Computed values

Crystal, Symmetry, Case, experiment, Functional, Remark, Result
two-layer pseudowollastonite (calcium metasilicate), -, -, "refractive index = 1.611 (pseudowollastonite, at 589 nm); CaSiO3 (wollastonite, triclinic, P-1): size of the birefringence = 0.014 (at 589 nm, natural mineral)", "HSE06, of the electrons alone, at long wavelengths", -, optical birefringence 0.038; refr. index 1.617
monoclinic vanadium tin sulfide VSnS4, "P2/m, no. 10", "2D sheet, 3L", -, PBE+D3(BJ), -, cleavage energy 0.44 J m-2
tetragonal intermetallic Pd2Hg2In, "P4/mbm, no. 127", -, -, "PET-OMAD, quasi-harmonic to first order (on a structure that the potential relaxed and DFT didn't)", -, average linear thermal expansion coefficient at 300 K (machine-learning potential) 15.9 ppm/K; linear thermal expansion coefficient along the a axis at 300 K from a machine-learning potential 6.5 ppm/K; linear thermal expansion coefficient along the b axis at 300 K from a machine-learned potential 6.5 ppm/K; linear thermal expansion coefficient α_c at 300 K calculated with a machine learning interatomic potential 34.7 ppm/K
rutile osmium dioxide, -, (001)-plane biaxial strain: +2%, "unstrained OsO2 (P42/mnm): highest zone-centre phonon = 725 cm⁻¹ (single crystal, 295 K, Raman)", PBEsol, without LO-TO splitting, highest-frequency Γ mode without LO–TO splitting 673 cm-1
NiAs-type rhodium monotelluride, -, -, -, PET-OMAD-S (machine-learned potential), without LO-TO splitting, highest-frequency Γ mode without LO–TO splitting 206 cm-1
hexagonal AgF3 (silver trifluoride), "P6_122, no. 178", -, -, r²SCANh, -, "computed smallest direct band-gap energy E_g,dir 2.10 eV; density ρ 4.81 g cm⁻³"
rhombohedral titanium aluminum boride Ti2AlB6, "R-3m, no. 166", -, -, PBE, -, volume per atom 8.5 Å³/atom
trigonal Na3Sc(BO3)2, "P-3, no. 147", -, -, r2SCAN, -, ΔH_f -2.66 eV atom⁻¹
rock-salt AgCl, Fm-3m, at 2 GPa, "AgCl (Fm-3m) at ambient pressure: smallest direct gap = 5.1 eV (roughly, at an unstated temperature, from the absorption edge)", GFN1-xTB (tight binding), -, computed smallest direct gap 3.189 eV
rhombohedral BiSbTe3, "R3m, no. 160", "2D sheet, 2L", -, MACE-MPA-0+D3(BJ) (machine-learned potential), -, cleavage energy 0.50 J m-2
HfZr2Ir3Sb3, Imm2, -, -, r²SCAN+D4, -, volume per atom 20.9 Å³/atom
hexagonal intermetallic NiAg3, "P-6m2, no. 187", -, -, PET-OMat-S (machine-learned potential), without LO-TO splitting, highest-frequency Γ mode without LO–TO splitting 214 cm-1
cubic cadmium fluoride, -, (001)-plane biaxial strain: +1.6%, unstrained CdF2 (Fm-3m): volume = 13.03 Å³/atom (diffraction), PBEsol, -, volume per atom 13.2 Å³/atom
LiH, P42/mnm, "temperature: 600, bands: hse06, doping: 20", -, "Boltzmann transport at a constant relaxation time (r²SCAN's bands fitted to HSE06's, with spin-orbit coupling)", -, "thermopower at 600 K for hole doping of 10²⁰ cm⁻³ within the constant scattering time approximation 316 uV/K; inertial (conductivity) effective mass at 600 K with 10²⁰ holes/cm³ 1.65 mₑ; N_v*K* for holes (p = 10²⁰ cm⁻³, T = 600 K) 2.1; p-type PF_max (600 K, τ = 10 fs) 36.3 μW/(cm K²); maximum p-type power factor along the best axis at 600 K (τ = 10 fs) 42.7 μW/(cm K²); best-to-worst-axis S²σ ratio at 600 K, at the hole concentration that maximizes the best-axis S²σ 1.8"
orthorhombic SbSeI (antimony selenoiodide), "Pnma, no. 62", -, "density = 5.88 g/cm³ (298 K, X-ray)", optB86b-vdW, -, density ρ 5.72 g cm⁻³; E_hull (compound itself excluded from the hull) -38 meV/atom
NaAlS2, Pna21, -, -, r²SCAN+rVV10, -, magnetization M 0.00 Bohr magnetons per atom
rhombohedral Bi2Te2Se, "R3m, no. 160", uniaxially strained by +1.6% along [1-100], -, PBE+D3(BJ), -, volume per atom 31.8 Å³/atom
trigonal scandium niobium gallium carbide ScNbGaC, "P-3m1, no. 164", -, -, r2SCAN, -, volume per atom 15.7 Å³/atom
tetragonal Ti2HfCN2, "I4/mmm, no. 139", -, -, LDA, -, volume per atom 10.1 Å³/atom
tetragonal SbF3 (antimony trifluoride), "P4/mbm, no. 127", -, -, r²SCAN+D4, -, "computed smallest direct band-gap energy E_g,dir 4.63 eV"
rhombohedral LiGeCl3, "R-3, no. 148", -, -, r2SCAN, -, density ρ 2.51 g cm⁻³; E_hull (compound itself excluded from the hull) 50 meV/atom; crystal binding energy relative to isolated atoms 3.18 eV atom⁻¹
monoclinic barium zinc antimonide BaZnSb2, "P2_1/m, no. 11", -, -, r²SCAN+rVV10, -, hyperbolic window width ΔE 0.00 eV; metric chroma (C*) 9; perceptual lightness L* 68; a* 5; b* -8; solar-weighted absorptance of a planar surface 57 %
trigonal GeBi3SbS7, "P3m1, no. 156", -, -, LDA, doubtful: the gap is so narrow that the bands may be inverted, directionally averaged hole effective mass (harmonic mean) 0.218 mₑ
WMoTe4, -, "sheet, -1.2% biaxial strain in its plane", -, HSE06@PBE, -, electron affinity χ 3.23 eV
tetragonal intermetallic Mg2Hg2Al, "I4mm, no. 107", -, -, "r²SCAN, from the optical spectrum", -, Drude plasma frequency 8.45 eV
InFe3O4Cl4, -, sheet, -, PBE, not the ground state, largest local magnetic moment (spin contribution) 3.644 μB
trigonal ordered Hg0.5Zn0.5Te, "P3m1, no. 156", -, -, PET-OMAD-S (machine-learned potential), -, minimum optical phonon frequency ω_min at the Γ point (imaginary modes negative) 24.40 cm-1
tetragonal zinc gold gallium telluride Zn2AuGaTe4, "P-42c, no. 112", -, -, r²SCAN+rVV10, -, density ρ 6.53 g cm⁻³; E_hull (compound itself excluded from the hull) 45 meV/atom; crystal binding energy relative to isolated atoms 2.89 eV atom⁻¹
cubic intermetallic ScNi, "Pm-3m, no. 221", 4 GPa, -, LDA, -, computed band gap 0.00 eV
hexagonal BP (boron phosphide), "P-6m2, no. 187", "2D sheet, 4L", -, LDA, -, cleavage energy 0.17 J m-2
hexagonal intermetallic YFe2Co3, "P6/mmm, no. 191", transition: Curie, -, PBE linear response, -, Curie-Weiss temperature from linear response 1777 K; magnon band width W_mag (linear-response method) 850 meV; spin-wave stiffness D from linear response 584 meV Å²
pyrostilpnite (silver thioantimonite), -, -, -, r2SCAN, -, effective hole mass m_h* along the direction of largest mass 2.00 mₑ; splitting between the top two valence bands at the VBM 0.32 eV; smallest splitting between the lowest and next conduction bands near the conduction band minimum 0.15 eV; minimum energy spacing between the highest and second-highest valence bands near the band edge 0.00 eV; magnitude of the exchange splitting of the conduction band edge 0.00 eV; energy separation between the VBM and the opposite-spin valence band edge 0.00 eV